DFT results

Q: What does r2SCAN meta-GGA give for ZrCrP (I4/mmm)?
A: The perceptual lightness L* is 78, the colour parameter a* is 0.00, the b* coordinate in CIELAB colour space is 4 and the CIE 1976 a,b chroma is 4.

Q: What does r2SCAN+rVV10 give for CsRbGeSe3 (C2/m)?
A: The splitting of the top two valence bands is 0.00 eV.

Task: estimate the HSE06 hybrid DFT result for In (indium metal) (I4/mmm) (uniaxial [001] strain of +2%).
Answer: electronic DOS in a window of about ±0.2 eV centered on the Fermi energy 0.370 states/eV per atom and mean magnitude of the group velocity on the Fermi surface 17.89 10⁵ m/s

Task: estimate the r2SCAN meta-GGA result for V16SiC4 (C2/m).
Answer: unscreened Drude plasma energy 2.09 eV, smallest principal value of unscreened ħω_p 1.89 eV, energy of the lowest-lying plasmon 23.04 eV, fraction of incident sunlight absorbed by an opaque specimen 39 %, daylight transmission at 10 nm thickness 16 % and hyperbolic spectral bandwidth Δ(ħω) 0.00 eV

Q: What does r2SCAN+rVV10 give for C16H18FNO2 (C2)?
A: The convex hull distance ΔE_hull is 165 meV per atom, the cohesive energy is 4.89 eV/atom and the ρ is 1.29 g/cm^3.

Q: What does r2SCAN+rVV10 and r2SCAN give for Ga3AsSe3 (Cm)?
A: The elastic constant C46 is 5.5 GPa.

Task: estimate the r2SCAN+rVV10 result for an orthorhombic Cu3Sn(100)/hexagonal WSe2(0001) junction.
Answer: minimum atom–atom distance between film and substrate 2.72 Å and potential step due to the interface dipole 0.491 eV

Q: What does r2SCAN meta-GGA give for the La-Au-In compound La6Au2In (Immm)?
A: The plasma frequency ωp is 1.89 eV, the root-mean-square Fermi velocity is 1.87 ×10⁵ m/s, the ρλ is 28.2 ×10⁻¹⁶ Ω m², the lowest plasma frequency ωp is 1.74 eV, the Drude plasma energy (maximum over directions) is 2.14 eV and the resistivity scaling figure of merit ρλ for the best axis is 22.8 ×10⁻¹⁶ Ω m².

Task: estimate the r2SCAN+rVV10 result for the yttrium chromium boride YCrB4 (Pbam).
Answer: ρ 5.21 g/cm^3, energy relative to competing phases -114 meV per atom, cohesive energy 6.27 eV/atom and D(EF) 0.04 per eV per atom
Measurements on YCrB4 (Pbam) find a density of 5.14 g/cm³ (YCrB4 type).

Q: What does r2SCAN+rVV10 with HSE06 band edges give for Bi(0001) on SrMoO4(001) (scheelite structure)?
A: The electron barrier height is 0.94 eV.

Task: estimate the OFR2 result for PtCuPTe2 (Cmc21).
Answer: electronic DOS in a window of about ±0.2 eV centered on the Fermi energy 0.234 states/eV per atom

Task: estimate the r2SCAN+rVV10 result for the (11-20) Al(H2PO4)3 surface (R3c).
Answer: γ_surf 0.28 J m-2

Q: What does an optimally tuned hybrid (PBE-based) give for chalcopyrite copper gallium ditelluride (I-42d)?
A: The tuned short-range exact-exchange admixture is 27.7 % and the WF spread Ω for the orbital used to tune the hybrid is 7.12 Å².

Task: estimate the r2SCAN meta-GGA result for AgTaS3 (Cmcm).
Answer: ΔHf -0.80 eV/atom

Q: What does r2SCAN meta-GGA give for the zirconium chromium germanide ZrCrGe (Pnma)?
A: The plasma frequency ωp is 2.71 eV, the root-mean-square Fermi velocity is 2.80 ×10⁵ m/s, the ρλ is 20.1 ×10⁻¹⁶ Ω m², the lowest plasma frequency ωp is 1.48 eV, the Drude plasma energy (maximum over directions) is 4.21 eV and the resistivity scaling figure of merit ρλ for the best axis is 8.70 ×10⁻¹⁶ Ω m².

Q: What does HSE06 hybrid DFT give for Sr2IrO4 (distrontium iridium tetroxide) (I4/mmm)?
A: The largest absolute integrated magnetization in any Ir atomic sphere is 0.48 Bohr magnetons and the largest absolute integrated magnetization in any O atomic sphere is 0.16 Bohr magnetons.
Experimentally, Sr2IrO4 (I41/acd) has an ordered moment of 0.208 μB (for Ir, at 4 K, by neutron diffraction, on a single crystal).